Co5IrWTa in Amm2 by HSE => calculated VBM–CBM gap 0.00 eV
SnGePb10 in P3m1 by GGA-PBEsol => calculated VBM–CBM gap 0.00 eV
AlGdO3 in Imma by HSE => calculated VBM–CBM gap 5.85 eV; vs measured: AlGdO3 (Pnma): optical gap 7.08 eV (host exciton energy)
ZnCuAgSiS4 in I-4 by HSE => calculated VBM–CBM gap 2.42 eV
Pb2Se4H2 in P1 by HSE => calculated VBM–CBM gap 1.37 eV
NdSm3S6 in P21/m by HSE (remark: 4f levels left out) => calculated VBM–CBM gap 1.79 eV
NaGdMo2O8 in I-4 by r²SCAN => calculated VBM–CBM gap 3.63 eV
B2Al2NP3 in P3m1 by HSE12s => calculated VBM–CBM gap 0.42 eV
SnRh8Ge2 in Immm by HSE => calculated VBM–CBM gap 0.00 eV
AsBr5Cl6 in P-1 by r2SCAN+rVV10 => calculated VBM–CBM gap 1.10 eV
Cs2AuH5 in I4mm, -3% biaxial strain in the (001) plane by GGA-PBEsol => calculated VBM–CBM gap 1.17 eV
AgIn5 in I4/mcm by HSE12 => calculated VBM–CBM gap 0.00 eV
Ru2SrSi2 in I4/mmm by r²SCAN => calculated VBM–CBM gap 0.00 eV
Sc2PbSnO6 in R3, +2% biaxial strain in the (0001) plane by HSE => calculated VBM–CBM gap 3.43 eV
In3Ga4Sb4As3 in R3m by DFT-LDA => calculated VBM–CBM gap 0.00 eV
AgC2N5 in P21/c by HSE => calculated VBM–CBM gap 4.38 eV
RhNb2O7 in P42/mnm by r2SCAN+rVV10 => calculated VBM–CBM gap 0.00 eV
pyrite-type MnSe2, geometry: r2SCAN by LC-ωPBE => calculated VBM–CBM gap 6.31 eV
BeZn2O3 in Cmc21 by r2SCANh => calculated VBM–CBM gap 3.64 eV
La5MnOs3O16 in P-1 by HSE => calculated VBM–CBM gap 1.78 eV
Ca2NpIr3 in R-3m by r²SCAN => calculated VBM–CBM gap 0.00 eV
β-Mo2N by r²SCAN => calculated VBM–CBM gap 0.00 eV; vs measured: Mo2N (phase not stated): band gap 0 eV (a metal, no gap)
RhPBr2 in P3m1 by HSE06+D3 => calculated VBM–CBM gap 1.99 eV
Ru2ZrO5 in C2/c by r²SCAN => calculated VBM–CBM gap 0.05 eV
HgCd2Se2Te in Imm2 by HSE12+SOC => calculated VBM–CBM gap 0.77 eV
VSe2Br2 in P-1 by HSE => calculated VBM–CBM gap 2.10 eV
Rb2TlMn2F7 in I4/mmm by HSE => calculated VBM–CBM gap 4.79 eV
ZrPbO3 in Amm2 by DD-RSH-CAM with spin-orbit coupling => calculated VBM–CBM gap 3.95 eV
γ-CuTi-type AgTi, shear strain of +3.6% between the [100] and [001] directions by revTPSS => calculated VBM–CBM gap 0.00 eV
W2Tl3NaO8 in P-3m1 by HSE => calculated VBM–CBM gap 4.46 eV
GaPt2Mn in Fm-3m by HSE => calculated VBM–CBM gap 0.00 eV
Ca2SnSe3 in Immm by HSE => calculated VBM–CBM gap 1.68 eV